First-principles data

When ZnNi₄O₆ (zinc nickel oxide) (Cmcm) is calculated with r2SCAN, the volume is 9.1 Å³/atom.

When C6H10Br2HgN2S4 (P-1) is measured, the volume is 14.02 Å³/atom (293 K, diffraction). When C₆H₁₀Br₂HgN₂S₄ (P-1) is calculated with r2SCAN+D3(BJ), the volume is 13.9 Å³/atom.

When ZnIn₂TeS₃ (P2/m) is calculated with r2SCAN+rVV10, the volume is 25.4 Å³/atom.

When Li₂Mg₃H₈ (lithium magnesium hydride) (Cmce) is calculated with r2SCAN, the volume is 10.6 Å³/atom.

We ran PBEsol+SOC on RbSnH (rubidium tin hydride) (P2₁/m) and found that its volume is 29.3 Å³/atom.

We ran r2SCAN on LaPd2 (I4/mmm) and found that its volume is 21.4 Å³/atom.

Experimentally, C6H10N8O8Zn3 (P21/c) has a volume of 10.25 Å³/atom (120 K, diffraction). We ran r2SCAN+rVV10 on C₆H₁₀N₈O₈Zn₃ (P2₁/c) and found that its volume is 10.0 Å³/atom.

When Ti₃Te (titanium telluride) (Pm-3n) (+2% uniaxial strain along [001]) is calculated with PET-MAD-S 1.6 (machine-learned potential), the volume is 17.4 Å³/atom.

We ran r2SCAN+rVV10 on Ba₂In₂Bi₂As (barium indium bismuth arsenide) (C2/m) and found that its volume is 33.4 Å³/atom.

Experimentally, WO3 (P4/ncc) has a volume of 13.74 Å³/atom (diffraction). We ran r2SCAN on tetragonal WO3 (P4/ncc) and found that its volume is 13.5 Å³/atom.

We ran r2SCAN on Mg₂HfTi₂C₂O₃ (R-3m) and found that its volume is 10.3 Å³/atom.

When PtAuO₂ (platinum gold oxide) (P2/m) is calculated with PBEsol, the volume is 14.0 Å³/atom.

When Zr₂TiC₂ (zirconium titanium carbide) (C2/m) is calculated with r2SCAN, the volume is 14.6 Å³/atom.

We ran r2SCAN on RbIn₁₁(PF₆)₁₂ (P-3m1) and found that its volume is 15.0 Å³/atom.

We ran HSE06 on LiTl₂AlF₆ (lithium thallium aluminum fluoride) (Fm-3m) and found that its volume is 14.0 Å³/atom.

In the lab, SiP (Cmc21) shows a volume of 20.64 Å³/atom (293 K, diffraction). When silicon phosphide (SiP) (P-3m1) is calculated with PET-OMat-S+D3(BJ) (machine-learned potential), the volume is 19.3 Å³/atom.

When LaAgSi (I-4m2) is calculated with r2SCAN, the volume is 23.9 Å³/atom.

We ran r2SCAN on Ti₅Rh₄Zn intermetallic (P4/mmm) and found that its volume is 14.8 Å³/atom.

When Cr3Pt7 (C2/m) is calculated with SevenNet-0 (machine-learned potential), the volume is 14.7 Å³/atom.

Experimentally, unstrained CsPbI3 (Pnma) has a volume of 44.39 Å³/atom (293 K, diffraction). When gamma-CsPbI3 (Pnma) (+0.75% biaxial strain in the (001) plane) is calculated with SevenNet-0 (machine-learned potential), the volume is 49.9 Å³/atom.

We ran N12 on Co2RhAl4 (R-3m) and found that its volume is 13.1 Å³/atom.

When ScS2 (C2/m) is calculated with r2SCAN, the volume is 19.7 Å³/atom.

We ran r2SCAN on Sr₂Zn₃AlGe₄ (strontium zinc aluminum germanide) (P-4m2) and found that its volume is 20.6 Å³/atom.

When HfPd6Au5 (Cmmm) is calculated with r2SCAN, the volume is 16.3 Å³/atom.

We ran r2SCAN on LaNiGe₂ (lanthanum nickel germanide) (R-3m) and found that its volume is 19.5 Å³/atom.

When La4RuZn3 (I4/mmm) is calculated with r2SCAN, the volume is 25.3 Å³/atom.

We ran r2SCAN on Mg₂Pd₃Au₄ intermetallic (C2/m) and found that its volume is 16.4 Å³/atom.

When HoBe₃As₃ (holmium beryllium arsenide) (R-3) is calculated with r2SCAN, the volume is 17.7 Å³/atom.

We ran r2SCAN on Pt₇GaGe₂Bi₂ (I4/mmm) and found that its volume is 19.5 Å³/atom.

We ran r2SCAN+rVV10 on LaNiRuGe2 (F222) and found that its volume is 17.9 Å³/atom.

We ran r2SCAN+rVV10 on Rb₂SnCl₂F₂ (I4/mmm) and found that its volume is 25.9 Å³/atom.

We ran PET-OMAD-S (machine-learned potential) on Sr2ZnHg3Al4 (Amm2) and found that its volume is 22.1 Å³/atom.